Computed values

At the HSE level, K2MgGeCl6 (R-3) shows a computed smallest direct gap of 4.533 eV.

According to HSE, ordered Sc0.75In0.25N (#221) (at 2.5 GPa) has a computed smallest direct gap of 1.784 eV.

At the GGA-PBEsol level, Ga1 Na1 O4 Pb1 (#82) shows a computed smallest direct gap of 1.336 eV.

At the GW (G₀W₀@r2SCAN) level, rutile GeO2 shows a computed smallest direct gap of 4.206 eV. In the lab, GeO2 (P42/mnm) shows a band gap of 4.68 eV (rutile, 10 K, optical absorption).

According to rev-vdW-DF2, Ag1 F6 Ga1 Sn1 (#143) (-0.75% biaxial strain in the (0001) plane) has a computed smallest direct gap of 3.678 eV.

According to LDA, LaYGeN2O2 (P3m1) has a computed smallest direct gap of 1.635 eV.

According to HSE, InGa2AlAs4 (Amm2) has a computed smallest direct gap of 1.214 eV.

At the HSE level, Mg2Cd3S4Se (Imm2) (+1.5% biaxial strain in the (001) plane) shows a computed smallest direct gap of 2.670 eV.

According to B3PW91, CsH3Cu2S2O10 (C2/m) (remark: doubtful: the k-points may have missed a band edge, or a crossing of bands) has a computed smallest direct gap of 0.936 eV.

According to LDA, C2 N2 (#61) (+2% biaxial strain in the (001) plane, other dimensions held) has a computed smallest direct gap of 4.789 eV.

At the r²SCAN level, Ag1 Ga1 Se2 (#166) shows a computed smallest direct gap of 0.660 eV. Measurements on Ag1 Ga1 Se2 (I-42d) find a band gap of 1.8 eV (powder, optical band gap).

According to r²SCAN, AgCd2GaSe4 (I-42m) has a computed smallest direct gap of 0.886 eV. In experiments on AgCd2GaSe4 (Pmn21), the band gap is 1.7 eV (293 K, optical absorption edge).

According to WC, La1 Nb1 O6 Sr1 Zn1 (#1) (on the lattice of BaLaZnNbO6) has a computed smallest direct gap of 3.415 eV.

According to PBEsol0, CdHgSTe (Pmm2) (remark: doubtful: the run may have ended in a false, metastable or unconverged electronic or spin state) has a computed smallest direct gap of 0.169 eV.

At the RS-DDH+SOC level, Y2OSeF2 (R-3m) shows a computed smallest direct gap of 4.266 eV.

At the HISS level, PNO2Cl6 (C2/m) shows a computed smallest direct gap of 2.993 eV.